DFT results

DFT-HSE06 predicts that double perovskite La₂MgTiO₆ has a theoretical energy gap of 4.94 eV.
DFT-HSE06 gives Y3In5O12 (space group Ia-3d) a theoretical energy gap of 3.46 eV.
GW (G₀W₀@HSE06) gives tetragonal CaTiO₃ (space group I4/mcm) (uniaxially strained by +1.5% along [110]) a theoretical energy gap of 4.30 eV. Experiment gives unstrained CaTiO3 (orthorhombic perovskite, Pnma) a band gap of 3.46 eV.
PBEsol+D3(BJ) predicts that KLi₂LaBr₆ (space group R3) has a theoretical energy gap of 3.86 eV.
DFT-HSE06 gives Ba₃InS₄Cl (space group I4/mcm) (based on the r²SCAN-rVV10 crystal structure) a theoretical energy gap of 3.86 eV.
DFT-HSE06 gives Na₃Ga(PO₄)₂ (space group P1̄) a theoretical energy gap of 6.21 eV.
r2SCANh gives baddeleyite-type NbON (space group P21/c) a theoretical energy gap of 2.71 eV. In experiments on NbON (P21/c), the optical gap is 2.1 eV (at an unstated temperature, on a film).
DFT-HSE06 predicts that PtBr2 (space group P21/c) has a theoretical energy gap of 2.65 eV.
DFT-r2SCAN gives Ba₅Ga₂Si₂ (space group Ima2) a theoretical energy gap of 0.00 eV.
HISS gives a (112̄0)-oriented film of TaWC₂ (~7 Å thick, outermost Ta replaced by Nb) a theoretical energy gap of 0.00 eV.
evGW@r2SCAN predicts that GaAlBAs₃ (space group Cm) has a theoretical energy gap of 1.52 eV.
DFT-HSE06 predicts that ordered Mg₀.₅Cd₀.₂₅Zn₀.₂₅Te (space group Cm) (uniaxially strained by -1.5% along [010]) has a theoretical energy gap of 2.28 eV.
r2SCAN+rVV10 gives CaMnTe₂ (space group P3̄m1) a theoretical energy gap of 1.27 eV.
HSE06+D3 gives B₃As₂P (space group Imm2) a theoretical energy gap of 1.75 eV.
DFT-HSE06 predicts that AgInSeS (space group I2₁2₁2₁) has a theoretical energy gap of 1.25 eV.
DFT-HSE06 gives LaAs2 (space group Cc) a theoretical energy gap of 1.05 eV.
DFT-r2SCAN predicts that Sc₂BiAs (space group P6₃/mmc) has a theoretical energy gap of 0.00 eV.
DFT-HSE06 gives TiNb3 (space group P4/nmm) a theoretical energy gap of 0.00 eV.
DFT (LDA) gives CsRbNaAs (space group P6₃mc) (at p = 4 GPa) a theoretical energy gap of 0.48 eV.
DFT-HSE06 gives Pt6Ni5Si (space group Cmmm) a theoretical energy gap of 0.00 eV.
DFT-HSE06 gives CsAgLaBr₅ (space group C2/c) a theoretical energy gap of 4.30 eV.
r2SCAN+U predicts that Li₃CrO₄ (space group Pc) has a theoretical energy gap of 0.57 eV.
DFT-HSE06 predicts that Na₅TlO₄ (space group Pbca) has a theoretical energy gap of 2.55 eV.
rSCAN predicts that AgCuO₂ (space group Pmna) has a theoretical energy gap of 0.00 eV.
DFT-r2SCAN gives the Sc₂Co₃Si (101̄0) surface (space group P6₃/mmc) (12.9 Å slab) a theoretical energy gap of 0.00 eV.
r2SCAN+D3(BJ) predicts that SrCuO₂ (space group Cmcm) has a theoretical energy gap of 0.00 eV. Experiment gives it an optical gap of 1.42 eV (roughly, for light polarised along the Cu–O chains, at 300 K, by optical absorption and photoreflectance, on a single crystal).
DFT-r2SCAN gives AgAuAl (space group Cmcm) a theoretical energy gap of 0.00 eV.
DFT-HSE06 gives Sc₂InN₃ (space group Immm) (uniaxially strained by +3% along [100]) a theoretical energy gap of 2.25 eV.
DFT-HSE06 gives CsPbP (space group R3m) a theoretical energy gap of 0.86 eV.
HSE06 with spin-orbit coupling gives CsYCdSe₃ (space group Cmcm) (based on the r²SCAN-rVV10 crystal structure) a theoretical energy gap of 3.02 eV. Measurements on CsYCdSe3 (Cmcm) find an optical gap of 2.54 eV (for light along the 11.1 Å axis, at an unstated temperature, by optical absorption, on a single crystal).
DFT-HSE06 gives SrPdNpS₃ (space group P2₁/m) a theoretical energy gap of 0.00 eV.
DFT-HSE06 predicts that Li2LaNpTe4 (space group P2/m) has a theoretical energy gap of 1.49 eV.